Simulation summary

r2SCAN run on Ga₄Ag₆Sr (space group P6̄m2) finished: hull distance = 71 meV atom⁻¹, cohesive energy of the solid = 2.91 eV atom⁻¹, total density of states (TDOS) at E_F = 0.36 per eV per atom, Sommerfeld parameter γ from the bare DOS at E_F = 9.2 mJ/(mol K²), volumetric mass density = 8.00 g/cm³
r2SCAN run on RuScB₂ (space group Pnma) finished: hull distance = 22 meV atom⁻¹, cohesive energy of the solid = 6.44 eV atom⁻¹, total density of states (TDOS) at E_F = 0.50 per eV per atom, Sommerfeld parameter γ from the bare DOS at E_F = 4.72 mJ/(mol K²), volumetric mass density = 6.22 g/cm³
r2SCAN run on CsCl-type AlIr finished: hull distance = 0.0 meV atom⁻¹, cohesive energy of the solid = 6.40 eV atom⁻¹, total density of states (TDOS) at E_F = 0.18 per eV per atom, Sommerfeld parameter γ from the bare DOS at E_F = 0.86 mJ/(mol K²), volumetric mass density = 13.58 g/cm³, ΔH_f (incl. SOC) = -1.010 eV atom⁻¹; vs measured: density 13.709 g/cm³ (X-ray), formation enthalpy -185.5 kJ/mol (powder, direct synthesis calorimetry)
r2SCAN+rVV10 run on Fr2Pd2AuAs2 (space group C2/m) finished: hull distance = 42 meV atom⁻¹, total density of states (TDOS) at E_F = 0.29 per eV per atom, Sommerfeld parameter γ from the bare DOS at E_F = 4.83 mJ/(mol K²), volumetric mass density = 7.55 g/cm³, ΔH_f (incl. SOC) = -0.467 eV atom⁻¹
r2SCAN+rVV10 run on DyRbS₂ (space group R3̄m) finished: S_vib at 50 K = 18.4 J/(mol K), S_vib at 100 K = 52.4 J/(mol K), S_vib at 200 K = 106.4 J/(mol K), S_vib at 298 K = 142.8 J/(mol K), S_vib at 600 K = 210.4 J/(mol K), S_vib at 1000 K = 260.8 J/(mol K)
r2SCAN run on AuPt₅Y₂ (space group Pbam) finished: hull distance = 0.0 meV atom⁻¹, cohesive energy of the solid = 6.04 eV atom⁻¹, total density of states (TDOS) at E_F = 0.40 per eV per atom, Sommerfeld parameter γ from the bare DOS at E_F = 7.44 mJ/(mol K²), volumetric mass density = 16.01 g/cm³, ΔH_f (incl. SOC) = -0.989 eV atom⁻¹
PBEsol+DMFT run on cubic Laves phase Co₂Y (space group Fd3̄m), -0.8% isotropic strain within the (111) plane finished: Sommerfeld constant = 11.772 mJ/(mol K²); vs measured: unstrained Co2Y (Fd-3m): Sommerfeld coefficient 36.3 mJ/(mol K²)
PBEsol+DMFT run on (001)-oriented Al₈Rh₂Fe surface (space group Immm), 10.7 Å thick (remark: not the ground state) finished: Sommerfeld constant = 19.62 mJ/(mol K²)
PBEsol+DMFT run on Al₅PtTi (space group P4/mmm) finished: Sommerfeld constant = 8.862 mJ/(mol K²)
r2SCAN run on PtPd₃Ti₄ (space group Pmmm) finished: hull distance = 97 meV atom⁻¹, cohesive energy of the solid = 5.19 eV atom⁻¹, total density of states (TDOS) at E_F = 1.15 per eV per atom, Sommerfeld parameter γ from the bare DOS at E_F = 21.68 mJ/(mol K²), volumetric mass density = 9.33 g/cm³, ΔH_f (incl. SOC) = -0.594 eV atom⁻¹
r2SCAN run on La2SnGe2 (space group P4/mbm) finished: hull distance = 0.0 meV atom⁻¹, cohesive energy of the solid = 4.65 eV atom⁻¹, total density of states (TDOS) at E_F = 0.43 per eV per atom, Sommerfeld parameter γ from the bare DOS at E_F = 5.05 mJ/(mol K²), volumetric mass density = 6.76 g/cm³, ΔH_f (incl. SOC) = -0.872 eV atom⁻¹
r2SCAN run on NiGe (space group P6₃/mmc) finished: C_v(50 K) = 12.2 J/(mol K), C_v(100 K) = 29.8 J/(mol K), C_v(200 K) = 43.0 J/(mol K), C_v(298 K) = 46.6 J/(mol K), C_v(600 K) = 49.0 J/(mol K), C_v(1000 K) = 49.6 J/(mol K)
r2SCAN, harmonic, at constant volume run on PdBa₂Si (space group P2₁/m) finished: C_v (r2SCAN, harmonic, T = 298 K) = 96.4 J/(mol K)
PBEsol+DMFT run on NiMgP (space group P4/nmm) finished: Sommerfeld constant = 4.419 mJ/(mol K²)
r2SCAN run on Ta₃Se₄ (space group P6₃/m) finished: C_v(50 K) = 49.7 J/(mol K), C_v(100 K) = 113.4 J/(mol K), C_v(200 K) = 154.7 J/(mol K), C_v(298 K) = 165.2 J/(mol K), C_v(600 K) = 172.2 J/(mol K), C_v(1000 K) = 173.6 J/(mol K)
r2SCAN run on AuAl₂ with 1 of 7 Au atoms replaced by Ag and 7 of 14 Al atoms by In (remark: it fails the test of stability) finished: relative formation volume ΔV_f/V_elements = 4.08 %, heat of formation = -0.3057 eV/atom, energy relative to competing phases = 0.0537 eV/atom